DFT (r2SCAN) run on orthorhombic Ba2BiVO6 (space group Cmc2_1, no. 36) finished: upper limit of the phonon spectrum = 867 cm-1, highest zone-centre LO frequency = 867 cm-1, ⟨ωph⟩ = 299 cm-1, TD derived from the average phonon frequency = 574 K, width of the largest phonon bandgap = 232 cm-1, zero-point vibrational energy (ZPVE) = 55.7 meV/atom
r²SCAN+rVV10 run on TlNbH2Cl8 (space group P-1) finished: effective hole mass for density of states calculations = 5.0 m_e, NV (300 K) = 2.8e+20 cm^-3, energy spacing of the two uppermost valence bands = 0.21 eV
DFT (PBEsol) run on orthorhombic Co2N (dicobalt nitride) (space group Pbcn, no. 60), neutral antisite Co on the N sublattice, 24-atom simulation cell finished: mean outward relaxation of the nearest neighbours around the defect = 0.244 Å, largest displacement of a host atom = 0.699 Å
PET-OMat-S+D3(BJ) (machine-learned potential) run on tetragonal CClN (space group I4mm, no. 107), at 6 gigapascals finished: V/N = 16.6 A^3/atom [lab value: CClN (Pmmn) at ambient pressure: volume = 21.63 Å³/atom (diffraction)]
r²SCAN+rVV10 run on Ag4BiF7 (space group C2/m) finished: hole effective mass at 14° from the c axis = 2.5 m_e, mh* (∥ b) = 3.5 m_e, mh at 14° to the (100) plane normal = 17 m_e
hybrid DFT (HSE06) run on alpha-Al2O3 (space group R-3c), Cl on O's site next to N on O's site (remark: Cl_O–N_O(+4) may not be converged; the host may rearrange around Cl_O–N_O(+4); N_O(+4) may not be converged) finished: Eb (Fermi energy at the valence band edge, energy cost of separating the pair) = -0.65 eV
DFT (r2SCAN) run on monoclinic RhIr3Si4 (space group Pm, no. 6) finished: mean atoms-in-molecules (AIM) charge on Rh = -0.78 e, mean atoms-in-molecules (AIM) charge on Ir = -1.30 e, mean atoms-in-molecules (AIM) charge on Si = 1.17 e
hybrid DFT (HSE06) run on diamond-cubic Ge (space group Fd-3m), As on Ge's site next to Bi on Ge's site finished: total magnetic moment in charge state +2 = 0 Bohr magnetons, total magnetic moment in charge state 0 = 0 Bohr magnetons
r²SCAN+rVV10 with HSE06 band edges run on Cu2MgSiTe4 (space group I-42m), Mg on Cu's site, in the growth that favours it most (remark: further charges may be stable) finished: E_form (EF at midgap) = 0.85 eV
hybrid DFT (HSE06) run on InGa3P3As (space group Cm), neutral P vacancy (site 1 of 4), 32-atom cell finished: theoretical largest energy gap near the Fermi level = 1.084 eV, theoretical HOMO-LUMO gap = 0.000 eV
DFT (r2SCAN) run on tetragonal Zn4O3S (space group I-42m, no. 121) finished: highest polar LO phonon frequency = 526 cm-1
DFT (r2SCAN) run on orthorhombic CaTm2S4 (space group Pnma, no. 62) finished: optical permittivity ε_opt = 5.58, ionic part of the relative permittivity = 9.01, real part of the refractive index = 2.36, double refraction = 0.106, electronic zero-frequency reflectivity R(0) = 0.164, optical polarizability = 23.1 Å³ per formula unit
HSE06 + SOC run on orthorhombic Ba2SrTi3O9 (space group Cmm2, no. 35), positive charge carriers (holes) finished: thermopower at 900 K for a doping level of 1e+18 cm⁻³ = 771 μV/K, thermopower at 900 K for a doping level of 1e+19 cm⁻³ = 573 μV/K, thermopower at 900 K for a doping level of 1e+20 cm⁻³ = 376 μV/K, thermopower at 900 K for a doping level of 1e+21 cm⁻³ = 190 μV/K
MACE-MPA-0 (machine-learned potential) run on Cu2HgSc2S5 (space group Cm) (remark: without LO-TO splitting) finished: highest optical phonon frequency at Γ = 350 cm-1
DFT (r2SCAN) run on tetragonal Y2PtGa (space group P4/mmm, no. 123) finished: number of 4p electrons per gallium atom in filled states = 2.3, centroid of the occupied Ga 4p PDOS (EF = 0) = -2.13 eV
DFT (r2SCAN) run on tetragonal Ca5Au2Zn (space group I4/mcm, no. 140) finished: number of 5d electrons per gold atom in filled states = 9.8, centroid of the occupied Au 5d PDOS (EF = 0) = -4.95 eV, number of 3d electrons per zinc atom in filled states = 10, centroid of the occupied Zn 3d PDOS (EF = 0) = -7.09 eV
r²SCAN+rVV10 run on C12H24MgO2 (space group P-1), (001) surface, ending in H over H2C finished: theoretical surface band gap = 0.00 eV
DFT (r2SCAN) run on triclinic Mo2TcSe4 (space group P-1, no. 2) finished: ωp = 0.68 eV, root mean square (RMS) electron velocity on the Fermi surface = 1.93 ×10⁵ m/s, electrical resistivity times electron MFP = 243 ×10⁻¹⁶ Ω m², minimum plasma energy ħω_p = 0.31 eV, max. plasma freq. = 1.05 eV, product of resistivity and electron mean free path along the most favourable axis = 112 ×10⁻¹⁶ Ω m²
DFT (r2SCAN) run on Ti2TaPd8 (space group C2/m) finished: unscreened plasma energy of the conduction electrons = 3.08 eV, smallest principal value of unscreened ħω_p = 2.50 eV, lowest plasmon energy = 9.95 eV, solar-weighted absorptance of an optically thick sample = 43 %, daylight transmission at 10 nm thickness = 16 %, width of the energy range where the principal components of Re ε differ in sign = 0.00 eV
DFT (r2SCAN) run on rhombohedral SrPuN2 (space group R-3m, no. 166) finished: E_above_hull = 0.0 meV/atom, cohesive energy Ec = 4.98 eV atom⁻¹, ρ = 9.04 g cm⁻³, E_form (SOC) = -1.325 eV atom⁻¹
r²SCAN+rVV10 run on RaAc2MnS5 (space group I4/mcm) finished: valence-band hole effective mass within the ab plane = 3.6 m_e, hole effective mass along the c axis = 1.6 m_e
DFT (r2SCAN) run on chalcopyrite CGSe, at 600 kelvin finished: phonon frequency below which 50% of the heat is carried = 28 cm-1, phonon frequency below which 90% of the heat is carried = 74 cm-1
DFT (r2SCAN) run on tetragonal YPd4Zn8 (space group I4/mmm, no. 139) finished: absorption cross section per particle volume (C_abs/V) for a small sphere immersed in water, 400 to 700 nm = 26 μm²/μm³, absorption cross section per particle volume (C_abs/V) for a small sphere immersed in water, 700 to 1350 nm = 3.3 μm²/μm³
DFT (r2SCAN) run on YTi2O5 (space group Pmmn) finished: magnetic moment per atom = 0.00 Bohr magnetons per atom